Simulation summary

| crystal | space group | case | experiment | method | remark | result |
|---|---|---|---|---|---|---|
| Ti₃N | No. 182 | - | - | r²SCAN | metallic, and in good metals electrons carry most of the heat | electronic thermal conductivity from the Wiedemann–Franz law at 300 K 8.5 W m⁻¹ K⁻¹; Pugh's ductility index (B/G) 2.20; longitudinal wave velocity 7.55 km/s; shear sound velocity 4.02 km/s; vm 4.49 km/s; Debye characteristic temperature 557 K; glass limit of κ_lat 1.5 W m⁻¹ K⁻¹ |
| As₅Te₇I | No. 8 | - | - | r2SCAN+rVV10 | - | elastic stiffness C46 -3.9 GPa |
| WCaBa₂O₆ | No. 225 | - | - | G0W0+BSE | - | binding energy Eb of the lowest-energy direct exciton 0.880 eV; n(589 nm) with excitonic effects 2.194 |
| D022 Pd₃Ta | - | - | formation enthalpy -144.4 kJ/mol (direct synthesis calorimetry at 1473 K) | optB88-vdW | - | formation energy from the elements -0.5 eV/atom |
| C₁₈H₄Cl₄As₄S₄ | No. 2 | - | - | HSE06+D3 | - | average volume per atom 17 Å3/atom |
| C3HAg2N3O3 | C2/c | - | - | r2SCAN+rVV10 | - | average QTAIM charge of Ag 0.62 e; average QTAIM charge of C 1.95 e; average QTAIM charge of O -1.25 e; average QTAIM charge of N -1.31 e; average QTAIM charge of H 0.55 e |
| B₃N₂As | No. 155 | (0001) in-plane biaxial strain of -2.25% | - | rSCAN | - | theoretical Eg (direct) 1.829 eV |
| Na4RhPu3S8 | R-3m | - | - | r²SCAN | - | theoretical band gap 0.2 eV |
| ZnGaInO₄ | No. 10 | complex of a Sn substitutional on Ga and a F substitutional on O (Sn_Ga–F_O), ordered arrangement of the alloy atoms | - | HSE06 | shallow levels aren't counted | maximum stable charge 2 e; minimum stable charge 0 e |
| BiTm₆O₁₂ | No. 148 | - | - | r²SCAN | - | average volume per atom 13 Å3/atom |
| Ge₃Nb₈SiTe₁₆ | No. 2 | - | - | HSE06 | - | theoretical band gap 0.2 eV |
| RuCrLaO₆ | No. 2 | - | - | r2SCAN+U | - | elastic stiffness C11 252 GPa; elastic stiffness C12 139 GPa; elastic stiffness C13 105 GPa; elastic stiffness C22 255 GPa; elastic stiffness C23 106 GPa; elastic stiffness C33 178 GPa |
| InCl | No. 63 | hole transport | - | r2SCAN with spin–orbit coupling | - | Seebeck coefficient S at T = 300 K and doping concentration 1e+18 cm⁻³ 460 μV/K; Seebeck coefficient S at T = 300 K and doping concentration 1e+19 cm⁻³ 267 μV/K; Seebeck coefficient S at T = 300 K and doping concentration 1e+20 cm⁻³ 102 μV/K; Seebeck coefficient S at T = 300 K and doping concentration 1e+21 cm⁻³ 13 μV/K |
| PdMgBa | No. 63 | - | - | r2SCAN+rVV10 | - | Ba 5p orbital occupancy per atom 6.0; occupied Ba 5p band center relative to the Fermi level -14.27 eV; Pd 4d orbital occupancy per atom 9.7; occupied Pd 4d band center relative to the Fermi level -3.07 eV |
| SnCdLi₂ | No. 216 | constrained to the Li₂MgSn lattice | - | r²SCAN | - | B0 42 GPa |
| Cu(001)–B-terminated MgB₂(10−14) interface | - | - | - | r2SCAN+rVV10 | - | ideal work of separation 2.54 J m⁻²; effective work of adhesion min(W_sep, 2γ_metal) 2.54 J m⁻²; contact angle θ 75 deg; separation between the metal and substrate slabs 0.59 Å |